tetragonal BaCu<sub>2</sub>O<sub>2</sub> [I4<sub>1</sub>/amd, #141] was studied in LC-ωPBE, where its theoretical E<sub>g</sub>^dir equals 7.540 eV. trigonal Cd<sub>3</sub>MgSe<sub>6</sub>Zn<sub>2</sub> [P3m1, #156] ((11-20) biaxial strain, ε<sub>∥</sub> = +2.4%, ε<sub>⊥</sub> = 0) was studied in hybrid DFT (HSE06), where its theoretical E<sub>g</sub>^dir equals 1.606 eV, its total energy per atom referenced to zero strain equals 11.10 meV/atom and its mean biaxial stress (tension positive) equals 2.652 GPa. Within GW (G0W0 from r²SCAN), cubic AuInZr [F-43m, #216] (with the lattice vectors of TiAuIn) is found to have a theoretical E<sub>g</sub>^dir of 1.030 eV. Within TASK, trigonal Ca<sub>2</sub>GeTe<sub>3</sub> [P-3m1, #164] is found to have a theoretical E<sub>g</sub>^dir of 2.360 eV. ordered Hf<sub>0.5</sub>Zr<sub>0.5</sub>O<sub>2</sub> [P-4m2, #115] (+1.2% equibiaxial strain in (001)) was studied in HSE06@PBE, where its theoretical E<sub>g</sub>^dir equals 6.169 eV. Within GW (G0W0 from HSE06), tetragonal F<sub>4</sub>La<sub>2</sub>S<sub>2</sub>Sr [I4/mmm, #139] is found to have a theoretical E<sub>g</sub>^dir of 3.633 eV. calcium ferrite-type In<sub>2</sub>O<sub>4</sub>Sr (-1% equibiaxial strain in (010)) was studied in M05, where its theoretical E<sub>g</sub>^dir equals 4.548 eV. In the lab, unstrained In2O4Sr (tunnel structure, Pnma) shows a band gap of 3.6 eV. Within GW (G0W0 from PBE), orthorhombic ordered GaP<sub>0.25</sub>As<sub>0.75</sub> [Amm2, #38] is found to have a theoretical E<sub>g</sub>^dir of 1.533 eV. In experiments on GaP0.25As0.75 (alloy, F-43m), the band gap is 1.72 eV (film, photoluminescence). tetragonal K<sub>2</sub>Se<sub>4</sub>TlV [I-42m, #121] (+2% [001] uniaxial strain) was studied in DD-PBE0, where its theoretical E<sub>g</sub>^dir equals 2.441 eV. Within r²SCAN+D3(BJ), tetragonal Al<sub>2</sub>GaInN<sub>4</sub> [P-42m, #111] (under an applied pressure of 5 GPa) is found to have a theoretical E<sub>g</sub>^dir of 2.581 eV. orthorhombic C<sub>4</sub>Si<sub>3</sub>Ti [Pmm2, #25] (+1% equibiaxial strain in (001)) was studied in DFT (LDA), where its theoretical E<sub>g</sub>^dir equals 1.503 eV. monoclinic Cu<sub>4</sub>HfSe<sub>6</sub>Zr [Pm, #6] (+1.6% [010] uniaxial strain) was studied in vdW-DF-cx, where its theoretical E<sub>g</sub>^dir equals 0.500 eV. Within hybrid DFT (HSE06), alpha-GeTe [R3m] is found to have a theoretical E<sub>g</sub>^dir of 1.102 eV. Within optB88-vdW, InAl3Se4 [P63mc] is found to have a theoretical E<sub>g</sub>^dir of 1.546 eV. post-perovskite GeMgO<sub>3</sub> [Cmcm, #63] (-1% equibiaxial strain in (100)) was studied in HSE12, where its theoretical E<sub>g</sub>^dir equals 5.444 eV. When unstrained GeMgO3 (Pbca) is measured, the optical gap is 5.68 eV (polycrystal, 295 K, diffuse reflectance). Within M06-2X, BaSr2Tl3S3Cl3 [Cm] (+1% biaxial strain in the (001) plane) is found to have a theoretical E<sub>g</sub>^dir of 5.314 eV. Within M06-HF, InAl4P4Sb [R3m] is found to have a theoretical E<sub>g</sub>^dir of 5.657 eV. Within RS-DDH, tetragonal Na<sub>2</sub>Rb<sub>2</sub>SeTe [P4mm, #99] is found to have a theoretical E<sub>g</sub>^dir of 3.513 eV. Within GLLB-SC, rhombohedral K<sub>2</sub>O<sub>8</sub>PbSe<sub>2</sub> [R-3m, #166] (-2.4% equibiaxial strain in (11-20)) is found to have a theoretical E<sub>g</sub>^dir of 6.551 eV. trigonal BaBi<sub>2</sub>S<sub>6</sub> [P-31m, #162] was studied in DFT (r2SCAN), where its theoretical E<sub>g</sub>^dir equals 0.525 eV. Within hybrid DFT (HSE06), PtS [P42/m] (+2% biaxial strain in the (100) plane) is found to have a theoretical E<sub>g</sub>^dir of 1.114 eV, a total energy per atom referenced to zero strain of 10.21 meV/atom and a mean biaxial stress (tension positive) of 4.607 GPa. Measurements on unstrained PtS (tetragonal, B17, P42/mmc) find an optical gap of 0.8 eV (polycrystal). Within DFT (LDA), GaAlSe3 [R32] (remark: doubtful: the gap is so narrow that the bands may be crossed or inverted) is found to have a theoretical E<sub>g</sub>^dir of 0.281 eV. monoclinic Ba<sub>2</sub>GeO<sub>2</sub>Te<sub>2</sub>(010) surface [P2<sub>1</sub>/m, #11] (slab thickness = 12.8 Å) was studied in HSE03, where its theoretical E<sub>g</sub>^dir equals 1.957 eV. Within DFT-PBEsol, triclinic Br<sub>6</sub>GaRb [P1, #1] is found to have a theoretical E<sub>g</sub>^dir of 2.306 eV. rhombohedral ordered Cd<sub>0.2</sub>Zn<sub>0.8</sub>S [R3m, #160] (with the lattice vectors of CdZn<sub>4</sub>Se<sub>5</sub>) was studied in HISS, where its theoretical E<sub>g</sub>^dir equals 2.803 eV. When Cd0.2Zn0.8S (alloy, F-43m) is measured, the band gap is 3.25 eV (film, 190 nm, optical absorption). Within DFT-PBEsol, tetragonal Rb<sub>2</sub>SnSrTe<sub>4</sub>(001) surface [I-42m, #121] (slab thickness = 11.9 Å) is found to have a theoretical E<sub>g</sub>^dir of 0.997 eV. trigonal MgSe<sub>2</sub>Te<sub>2</sub>Zn<sub>3</sub> [P3m1, #156] (-1.2% equibiaxial strain in (0001)) was studied in GW (G0W0 from r²SCAN), where its theoretical E<sub>g</sub>^dir equals 2.014 eV. CsAuPbTe2 [Cmme] (on the lattice of CsAuCdTe2) was studied in hybrid DFT (HSE06), where its theoretical E<sub>g</sub>^dir equals 0.568 eV. orthorhombic S<sub>3</sub>Se<sub>2</sub>SnZn<sub>4</sub> [Imm2, #44] was studied in hybrid DFT (HSE06), where its theoretical E<sub>g</sub>^dir equals 1.887 eV. Cd2SnS2Te [P3m1] (on the lattice of Pb2SnS2Te) was studied in hybrid DFT (HSE06), where its theoretical E<sub>g</sub>^dir equals 0.520 eV. Within hybrid DFT (HSE06), AgBa2ReO6 [Fm-3m] (remark: doubtful: two programs disagree under PBEsol) is found to have a theoretical E<sub>g</sub>^dir of 2.293 eV. high-pressure clinoenstatite (MgSiO3) [C2/c] was studied in B3PW91, where its theoretical E<sub>g</sub>^dir equals 7.071 eV. Measurements on MgSiO3 (enstatite, Pbca) find a band gap of 8.8 eV (300 K, normal-incidence specular reflectance).